{"compound": "B2 ScPt", "space_group": "Pm-3m", "method": "r2SCAN", "E above hull [meV per atom]": 15, "cohesive energy [eV/atom]": 6.16, "DOS at EF [per eV per atom]": 0.54, "bare electronic specific heat coefficient γ [mJ/(mol K²)]": 2.56, "D_calc [g/cm³]": 11.25, "ΔHf (incl. SOC) [eV/atom]": -1.278, "observed": "Sommerfeld coefficient = 2.64 mJ/(mol K²) (CsCl type), formation enthalpy = -209.6 kJ/mol"}
{"compound": "orthorhombic Pr₃Pt₈Ga₃", "space_group": "Immm", "method": "a learned potential, harmonic, on a structure that the potential relaxed and DFT didn't", "edge ratio ν_high/ν_low of the lowest-lying vibrational band gap predicted by an ML potential (1 for a gapless spectrum)": 1.15, "ZPE (MLIP) [meV per atom]": 21.2, "vibrational entropy at 298 K from a machine-learning potential [J/(mol K)]": 619}